Task: estimate the DFT-HSE06 result for the calcium bismuth oxide CaBiO<sub>3</sub> (R-3).
Answer: computed smallest direct gap 2.144 eV and median energy of the optical transitions 6.326 eV

Task: estimate the DFT-r2SCAN result for the rubidium aluminum telluride RbAlTe<sub>2</sub> (C2/c) (fixed CsAlTe<sub>2</sub> cell).
Answer: computed smallest direct gap 2.590 eV

Q: What does SCAN give for Cu<sub>2</sub>CdSiS<sub>4</sub> (I-42m)?
A: The computed smallest direct gap is 1.335 eV.
Measurements on Cu2CdSiS4 (orthorhombic, Pmn21) find a band gap of 2.45 eV.

Q: What does GW (G₀W₀@r2SCAN) give for W<sub>2</sub>SSe<sub>2</sub>Te (P3m1) (under biaxial strain of +0.8% in the (0001) plane)?
A: The computed smallest direct gap is 1.266 eV.

Q: What does DFT-PBEsol give for Ba4BiTeSBr (I-4m2)?
A: The computed smallest direct gap is 0.454 eV.

Task: estimate the HISS+SOC result for the barium calcium tin telluride Ba<sub>2</sub>CaSnTe<sub>4</sub> (P2/m).
Answer: computed smallest direct gap 2.373 eV

Q: What does M05-2X give for monoclinic Ga<sub>2</sub>Se<sub>3</sub> (-0.5% uniaxial deformation along [010])?
A: The computed smallest direct gap is 4.690 eV.
Experiment gives unstrained Ga2Se3 (Cc) a band gap of 2.28 eV (optical absorption edge).

Task: estimate the RS-DDH+SOC result for Kr (Fm-3m) (at a pressure of 8 GPa).
Answer: computed smallest direct gap 10.82 eV
As measured, Kr (solid, Fm-3m) at ambient pressure has a band gap of 11.7 eV.

Q: What does SG4 give for Pt<sub>3</sub>SeS<sub>5</sub> (P3m1)?
A: The computed smallest direct gap is 0.719 eV.

Q: What does rVV10+U give for the rubidium uranium oxide Rb<sub>2</sub>UO<sub>4</sub> (I4/mmm)?
A: The computed smallest direct gap is 2.831 eV.

Task: estimate the B3LYP result for C<sub>9</sub>H<sub>5</sub>N (P-1).
Answer: computed smallest direct gap 4.329 eV

Task: estimate the DD-RSH-CAM result for C<sub>10</sub>H<sub>15</sub>N<sub>3</sub>O<sub>8</sub> (P1) (at a pressure of 4 GPa).
Answer: computed smallest direct gap 7.653 eV

Q: What does HSE06+D3 give for CI4 (I-42m) (-1.6% uniaxial strain along [110])?
A: The computed smallest direct gap is 2.196 eV.

Task: estimate the TASK result for Y<sub>2</sub>SSe<sub>2</sub> (C2/m).
Answer: computed smallest direct gap 2.975 eV

Task: estimate the r2SCANh result for cubic diamond (C).
Answer: computed smallest direct gap 6.653 eV
In the lab, it shows a smallest direct gap of 7.3 eV (diamond).

Task: estimate the GW (G₀W₀@r2SCAN) result for the sodium indium gallium oxide Na<sub>3</sub>In<sub>2</sub>GaO<sub>6</sub> (P-31m) (uniaxial ε_[0001] = +2%, ε<sub>⊥</sub> = 0).
Answer: computed smallest direct gap 4.007 eV

Q: What does B1WC give for the magnesium cadmium zinc sulfide MgCdZn<sub>2</sub>S<sub>4</sub> (R3m) (uniaxial ε_[11-20] = -3.6%, ε<sub>⊥</sub> = 0)?
A: The computed smallest direct gap is 2.635 eV.

Task: estimate the ωB97X result for RbKH<sub>2</sub>S<sub>2</sub>O<sub>6</sub> (P1) (+3% uniaxial deformation along [001]).
Answer: computed smallest direct gap 11.58 eV

Task: estimate the HISS result for C<sub>3</sub>H<sub>3</sub>N<sub>7</sub>S<sub>3</sub> (P-1) (at a pressure of 3 GPa).
Answer: computed smallest direct gap 1.632 eV

Task: estimate the DSH result for HfSn2GeO8 (Immm).
Answer: computed smallest direct gap 4.547 eV

Q: What does B3LYP give for BeMg3S4 (I-42m)?
A: The computed smallest direct gap is 5.105 eV.

Task: estimate the DD-r2SCANH result for the tin zirconium chloride SnZrCl<sub>6</sub> (R-3) (+1.6% uniaxial deformation along [0001]).
Answer: computed smallest direct gap 4.249 eV

Task: estimate the vdW-DF3-opt1 result for C<sub>7</sub>H<sub>11</sub>NO<sub>4</sub> (P2<sub>1</sub>).
Answer: computed smallest direct gap 4.607 eV

Task: estimate the HSE12s result for the potassium telluride K<sub>2</sub>Te<sub>5</sub> (C2/m).
Answer: computed smallest direct gap 1.068 eV